Simulation summary

Crystal	Symmetry	Case	experiment	Method	Result
phenacite (Be₂SiO₄)	-	-	density 2.98 g/cm³ (phenacite)	DFT (r2SCAN)	density 2.97 g/cm³; cohesive energy 6.39 eV/atom
TlTaBr₆Cl₂	P1̄	-	-	r2SCAN+rVV10	volume 29.7 Å³/atom
3R-MoS2	R3m	sheet, 1 layer	-	PET-OMat-S+D3(BJ) (machine-learned potential)	cleavage energy 0.48 J/m2
laffittite (AgHgAsS₃)	-	-	band gap 1.9 eV (powder)	AM05	computed band gap 1.19 eV
NaLaCu2Sb2	P-6m2	-	-	DFT (r2SCAN)	volume 25.0 Å³/atom
W₂Se₃S	-	two-dimensional (2D) nanosheet, ε_biax = +1% in plane	-	DFT-PBE	energy relative to the unstrained cell 2.868 meV/atom; mean in-plane stress, positive in tension 1.443 N/m
zinc-blende CdTe	F-43m	+3.6% biaxial strain in the (001) plane	unstrained CdTe (sphalerite, F-43m): band gap 1.5 eV (at Γ)	HSE06@PBE	computed smallest direct gap 1.190 eV
Zn2SSe	P-4m2	-	-	DFT-PBEsol	elastic constant C33 97.94 GPa; elastic constant C44 43.08 GPa; Poisson's ratio (Hill average) 0.311; longitudinal speed of sound in a polycrystal 4.850 km/s; transverse speed of sound in a polycrystal 2.541 km/s; elastic Debye temperature 308.2 K
CoO2	I-42d	-	CoO2 (Cm): volume 10.12 Å³/atom (diffraction)	r2SCAN+U	volume 19.0 Å³/atom
Zn₂Ga₂S₅	P4̄	-	-	an optimally tuned hybrid with spin-orbit coupling	computed band gap 3.83 eV
PbTeS3	P212121	-	-	DFT (r2SCAN)	volume 28.1 Å³/atom
Nb₅Ni₄P₄	I4/m	-	-	DFT-PBE	density 7.78 g/cm³; energy above competing phases -54 meV/atom; cohesive energy 6.10 eV/atom; states at Fermi level 0.47 per eV per atom
cubic perovskite LiSrF₃	-	-	-	r2SCAN+rVV10	highest vibration at Γ, without the longitudinal shift 508 cm⁻¹; share of the strongest infrared line in the strength of all 49 %; strength of the strongest infrared line 633 km/mol per formula unit; strength per volume of all the infrared lines 23.50 km/mol per Å³
Hg₃AsS₄Cl	P6₃mc	-	band gap 2.41 eV (optical absorption)	hybrid DFT (HSE06)	computed band gap 2.26 eV
MgAl₂Cl₆	R3̄	-	-	r2SCAN+rVV10	density 2.06 g/cm³; cohesive energy 3.67 eV/atom
Fe₂PdPt₃Ni₂	Cmmm	-	-	EAM (force field)	shear modulus (Hill average) 54.62 GPa; Young's modulus (Hill average) 150.5 GPa; Poisson's ratio (Hill average) 0.378; longitudinal speed of sound in a polycrystal 4.313 km/s; transverse speed of sound in a polycrystal 1.912 km/s; elastic Debye temperature 274.7 K
LiTlCaO₃	Imm2	-	-	DFT (r2SCAN)	density 6.52 g/cm³
HgCdCr₂O₈	C2/m	-	-	G₀W₀@r2SCAN (with r2SCAN's spin-orbit coupling added)	computed least direct gap by G0W0 with spin-orbit coupling 3.50 eV; computed excess of the least direct gap over the band gap by G0W0 with spin-orbit coupling 0.04 eV
InGaN2	P-4m2	-	In0.5Ga0.5N (alloy, wurtzite, P63mc): band gap 1.75 eV (film, 295 K, optical absorption)	DFT-PBEsol	computed smallest direct gap 0.319 eV
NaInSe₂	R3̄m	-	a = 3.972, c = 20.89 Å (CsCl2I type)	DFT-PBEsol	lattice constant a 3.973 Å; lattice constant c 20.91 Å; density 5.154 g/cm³; mean distance to the nearest neighbour 2.824 Å
Cu₂HgSnTe₄	I4̄2m	-	density 6.81 g/cm³ (tetragonal, calculated from X-ray cell)	DFT (r2SCAN)	density 6.56 g/cm³; energy above competing phases 0 meV/atom; cohesive energy 2.76 eV/atom; states at Fermi level 0.028 per eV per atom
Ca4IrN3	P21/m	-	-	r2SCAN+rVV10	density 4.61 g/cm³; energy above competing phases 19 meV/atom; cohesive energy 4.75 eV/atom; states at Fermi level 0.10 per eV per atom
InAlP₂	P3m1	+1.6% isotropic strain within the (0001) plane	-	GFN1-xTB (tight binding)	energy relative to the unstrained cell 4.968 meV/atom; mean in-plane stress, positive in tension 2.086 GPa
YGaGe	I4₁md	-	-	r2SCAN+rVV10	width of the hyperbolic range of photon energy 0.00 eV; chroma C* 6; lightness L* 78; redness a* 0.00; yellowness b* 6; least plasma energy over polarisations 2.67 eV